r2SCAN predicts that Sc2Ir12Si7 (scandium iridium silicide) [P-6] has a density of states at the Fermi level with spin-orbit coupling of 0.26 per eV per atom and a cohesive energy with SOC of 6.41 eV/atom.

r2SCAN gives Zr3ZnO [Cmcm] a shear modulus μ of 81.3 GPa, a Young's modulus (Y) of 205 GPa, a lateral contraction ratio ν of 0.26, a mass density of 6.96 g/cm^3, a hydrostatic bulk modulus of 143 GPa and an elastic anisotropy (universal index) of 0.32.

r2SCAN gives the Sr-Ru-Ga compound Sr3Ru4Ga4 [I-43m] an interband part of Im ε(ω) at a photon energy of 3 eV of 9.8 and an interband part of Im ε(ω) at a photon energy of 5 eV of 5.0.

r2SCAN gives the Ca-Au compound CaAu5 [F-43m] (on the lattice of SrAu5) (remark: doubtful) a density of states N(E) averaged over approximately EF ± 0.2 eV of 0.326 states/eV per atom.

r2SCAN with HSE06 band edges predicts that Si (001) with an YIn3 overlayer (remark: this method failed its lab check) has an n-type Schottky barrier of 0.22 eV and a p-type Schottky barrier of 0.90 eV.

vdW-DF-cx gives the Mo-Pt compound MoPt4 [I4/mmm] a density of states N(E) averaged over approximately EF ± 0.2 eV of 1.013 states/eV per atom.

r2SCAN+rVV10 gives Ba3CaSe4 (barium calcium selenide) [Cmmm] an electron effective mass m* of 0.46 mₑ.

r2SCAN predicts that the Mg-Cu-Au compound Mg2CuAu8 [Immm] has a R(450 nm) of 59 %, a R(550 nm) of 71 %, a R(633 nm) of 80 % and a R(650 nm) of 81 %.

HSE06 gives PbZnP2O7 [P21/c] an ε_inf of 3.12, an index of refraction (n) of 1.77, a n_max − n_min of 0.043, a normal-incidence reflectivity from ε∞ of 0.077 and an αe of 14.1 Å³ per formula unit.

r2SCAN gives Sc6RhSb2 (scandium rhodium antimonide) [P-62m] a bare intraband plasma frequency ħω_p of 2.01 eV, an unscreened plasma energy (minimum over polarisation directions) of 1.42 eV, a lowest plasmon energy ħω_pl of 14.78 eV, a solar energy absorption of an opaque layer of 51 %, a visible transmittance T_vis at a film thickness of 10 nm of 41 % and a hyperbolic window width of 0.00 eV.

r2SCAN with HSE06 band edges predicts that GaN (10-10) with a ZrCr2 overlayer (remark: this method failed its lab check) has an n-type Schottky barrier of 0.79 eV and a p-type Schottky barrier of 2.36 eV.

r2SCAN predicts that Rb3(O2)2F [Immm] has a volume of 20.7 Å³ per atom.

r2SCAN+rVV10 gives Rh2WO7 [Pmm2] (remark: the magnetic order is undecided) a net magnetization of 0.00 Bohr magnetons per atom.

r2SCAN+rVV10 gives MnSn5Se6 (manganese tin selenide) [C2/m] an electron mass in a direction 20° away from the perpendicular to the b–c plane of 0.17 mₑ, an electron mass 20° off the c-axis of 0.20 mₑ and a b-axis electron effective mass of 0.32 mₑ.

r2SCAN with HSE06 band edges predicts that P on S's site in KNaS [Pnma] has a (+3/+1) defect level above the top of the valence band of 0.50 eV, a (+3/+1) defect level below the bottom of the conduction band of 3.11 eV, a (+1/0) defect level above the top of the valence band of 0.69 eV, a (+1/0) defect level below the bottom of the conduction band of 2.92 eV, a (0/-1) defect level above the top of the valence band of 2.10 eV and a (0/-1) defect level below the bottom of the conduction band of 1.52 eV.

r2SCAN predicts that Y2Ag2Se3S [Cm] has a minimum Ag–S interatomic distance of 2.64 angstrom, a minimum Ag–Se interatomic distance of 2.70 angstrom and a minimum Y–S interatomic distance of 2.75 angstrom.

PBEsol gives CsLi2AsBr6 [R-3] a lowest Γ-point phonon frequency excluding acoustic modes (imaginary reported as negative) of 32.93 1/cm, a direction-averaged optical dielectric constant of 3.565, a long-wavelength refractive index n∞ averaged over polarisation directions of 1.888 and a double refraction (ne − no) of -0.244.

HSE06 gives Mn4Nb2O9 (manganese niobium oxide) [P-3c1] (on the r2SCAN+U structure) (remark: on the structure from r²SCAN+U, of the electrons alone, at long wavelengths) an index of refraction (n) of 2.15 and a n_max − n_min of 0.0763.

r2SCAN gives Cs4Ca2Cl4I3Br [Amm2] a volume of 40.5 Å³ per atom.

r2SCAN with HSE06 band edges gives interstitial H in LaAgOTe [P4/nmm] (in the growth that favours it most) (remark: further charges may be stable) a formation energy ΔEf with the Fermi level at the center of the bandgap of 1.93 eV.

r2SCAN+rVV10 gives Rb2S5 (rubidium sulfide) [P212121] (at 300 K) an a-axis lattice thermal conductivity of a single 100 nm grain of 0.39 W/m-K, a phonon thermal conductivity in the b direction inside one 100 nm grain of 0.51 W/m-K and a lattice contribution to the thermal conductivity along c within one grain of size 100 nm of 0.31 W/m-K.

r2SCAN+rVV10 with HSE06 band edges predicts that Li on Mg's site in MgCd3S4 [P-43m] has a ZPL energy for electron capture by the 0 charge state of 2.20 eV, a Franck–Condon relaxation energy on electron trapping by the 0 charge state of 0.67 eV, a mean phonon energy Eph for capture of an electron by the 0 charge state of 22 meV, a lower limit of the Huang-Rhys parameter for electron capture at q = 0 of 29.8, a classical electron capture barrier ΔEb (initial charge 0) of 0.87 eV and a photoluminescence peak energy for radiative recombination of a conduction-band electron with the defect in charge state 0 of 1.53 eV.

r2SCAN+rVV10 with HSE06 band edges predicts that Sb_i in Ga7AlSb8 (gallium aluminum antimonide) [F-43m] has a zero-phonon line (ZPL) for hole capture at q = -1 of 0.69 eV, a lattice reorganization energy λ (h⁺ capture, initial q = -1) of 0.11 eV, a mean energy of the phonons coupled to hole capture by a centre of charge -1 of 21 meV, a lower bound on the Huang–Rhys factor S for hole capture in charge state -1 of 5.3, a classical barrier height Eb for nonradiative h⁺ capture at q = -1 of 0.76 eV and a luminescence peak if a centre of charge -1 captures a hole radiatively of 0.58 eV.

r2SCAN gives Sr2SH2 [I4/mmm] a computed direct band gap of 3.121 eV.

r2SCAN+SOC gives SrAs (strontium arsenide) [P-62m] (remark: The undoped crystal's own electrons and holes change the coefficient by 10 μV/K or more up to 10¹⁸ per cm³ at 300 K, up to 10¹⁹ at 600 K and up to 10²⁰ at 900 K, and the second set's often at heavier doping and lower temperature too. Those values, of which some even have their sign reversed, hang on the gap, and on giving electrons and holes the same relaxation time. r2SCAN usually makes a gap too narrow. HSE06 gives these bands a gap of 0.55 eV) an intrinsic S at 300 K of -270 μV K⁻¹, an intrinsic S at 600 K of -193 μV K⁻¹ and an intrinsic S at 900 K of -172 μV K⁻¹.

HSE06 predicts that LiThBiS (lithium thorium bismuth sulfide) [P4/nmm] has a computed smallest direct band-gap energy Eg,dir of 0.57 eV and a computed E_gap with SO coupling of 0.00 eV.

r2SCAN predicts that HfCuSi (hafnium copper silicide) [Pnma] has a K0 of 165 GPa.

r2SCAN predicts that the Lu-Cu-In compound LuCuIn [P-62m] has an In quadrupolar coupling constant CQ (absolute value) of 127 MHz and a highest In NQR frequency of 21.1 MHz.

HSE06 predicts that 4H-SnS2 has a computed smallest direct band-gap energy Eg,dir of 2.39 eV, a computed E_gap with SO coupling of 2.15 eV and a computed spin-orbit-corrected direct band-gap energy of 2.39 eV. In the lab, it shows a band gap of 2.22 eV (4-layer polytype, optical absorption). In the lab, SnS2 (P-3m1) shows a smallest direct gap of 2.88 eV (optical measurement).

r2SCAN+U predicts that MnSnWO6 (manganese tin tungsten oxide) [P-31c] has a distance to the convex hull of 155 meV/atom and a mass density of 6.91 g/cm^3.

PET-OMat-S (machine-learned potential) predicts that GaAl4N5 [Immm] (remark: without LO-TO splitting) has a maximum zone-center phonon frequency (no LO-TO splitting) of 756 1/cm.

HSE06 predicts that C24H46Cl2P2Pd [P-1] has a computed band gap of 4.17 eV.